Na5AuAs2 (R-3m, No. 166) was studied in HSE06, where its calculated band gap Eg equals 0.90 eV.

rock-salt BaTe (Fm-3m) (-2% biaxial strain in the (110) plane) was studied in GW (G0W0@PBE), where its calculated band gap Eg equals 2.34 eV.

Within HSE06, Cs3H2(SH) (Pmm2, No. 25) is found to have a calculated band gap Eg of 3.77 eV.

Within HSE06, LiBF4 (Cmcm) is found to have a calculated band gap Eg of 11.33 eV.

Within HSE06@PBE, vacancy-ordered double perovskite Rb2PdBr6 is found to have a calculated band gap Eg of 1.40 eV.

RbMgAs (P4/nmm, No. 129) was studied in HSEsol, where its calculated band gap Eg equals 1.81 eV.

Within r2SCAN+D4, KO3Br (R3m, No. 160) is found to have a calculated band gap Eg of 4.06 eV.

monoclinic GeP (C2/m) was studied in HSE06, where its calculated band gap Eg equals 1.48 eV. Experimentally, GeP (C2/m) has a band gap of 0.9 eV.

Within r2SCAN+D4, ScCO3(OH) (P-1, No. 2) is found to have a calculated band gap Eg of 4.29 eV.

Ga (Cmce, No. 64) (under uniaxial strain of +1% in the [100] direction, other dimensions fixed) was studied in PBEsol, where its calculated band gap Eg equals 0.00 eV. In experiments on unstrained Ga (Cmce), the band gap is 0 eV (a metal, no gap).

CdCl2 (Pnnm) was studied in PBEsol, where its calculated band gap Eg equals 2.58 eV. Experimentally, CdCl2 (phase not stated) has a band gap of 6.7 eV (35 K, approximate, onset of interband transition above exciton peak, reflectance).

NaSrSb (Pnma, No. 62) was studied in HSE06+D3, where its calculated band gap Eg equals 1.62 eV.

Within HSE06, Na4SrSb2 (R-3m) is found to have a calculated band gap Eg of 1.33 eV.

Within DD-r2SCANH with spin-orbit coupling, Lu2WO6 (P2/c, No. 13) is found to have a calculated band gap Eg of 5.46 eV.

Li2SnTe2 (P-3m1, No. 164) was studied in HSE06, where its calculated band gap Eg equals 1.15 eV.

Within HSE06, CaClF3 (Amm2) is found to have a calculated band gap Eg of 4.43 eV.